First-principles data

Compound & Space group & Case & Method & Isotropically averaged linear thermal expansion coefficient (TEC) at 300 K [×10⁻⁶ K⁻¹] & Average Grüneisen parameter at 300 K & Heat capacity Cp at 300 K [J/(mol K)] & Entropy S at T = 298.15 K [J/(mol K)] & measured \\
\hline
zinc-blende ZnO & - & - & PBEsol & 3.451 & 0.534 & 40.26 & 45.10 & ZnO (P63mc): Grüneisen parameter 0.81; ZnO (hexagonal, P63mc): heat capacity 40.2 J/(mol K) (single crystal); ZnO (zincite, P63mc): linear thermal expansion coefficient 4 10⁻⁶/K, standard entropy 43.64 J/(mol K) (298 K) \\
cubic Ga4Sb3P & P-43m & - & PET-OMAD-S (machine-learned potential) & 6.736 & 0.736 & 188.40 & 289.84 & - \\
B2 RhAl & - & at 6 GPa & LDA & 7.265 & 1.893 & 44.58 & 47.28 & - \\
cubic Ir3RhAl4 & Im-3m & - & PBEsol & 7.981 & 2.041 & 181.92 & 213.12 & - \\
TaW & Pm-3m & - & PBEsol & 5.241 & 1.715 & 49.00 & 69.62 & - \\
face-centered cubic Au & - & - & PBEsol & 14.60 & 3.193 & 25.75 & 48.09 & linear thermal expansion coefficient 14.2 10⁻⁶/K (298 K, CRC Handbook value), Grüneisen parameter 3.03 (293 K, from expansion), heat capacity 25.6 J/(mol K) (fcc, 293 K), standard entropy 47.4 J/(mol K) (298.15 K, evaluated compilation) \\
dolomite CaMgC2O6 & R-3 & - & PBEsol & 8.984 & 1.012 & 157.4 & 157.1 & linear thermal expansion coefficient 14 10⁻⁶/K (dolomite, ordered, powder, 298 to 1000 K, high P-T synchrotron X-ray diffraction), Grüneisen parameter 1.087 (single crystal, 298 K, thermodynamic, with Hill average bulk modulus), heat capacity 162 J/(mol K) (dolomite, 293 K), standard entropy 37.1 cal/(mol K) (dolomite, 298 K) \\
rock-salt BaS & - & - & PBEsol & 13.02 & 1.458 & 48.88 & 78.84 & linear thermal expansion coefficient 12 10⁻⁶/K (cubic, 298 to 1273 K), heat capacity 49.4 J/(mol K) (298.15 K), standard entropy 78.2 J/(mol K) (cubic, 298 K) \\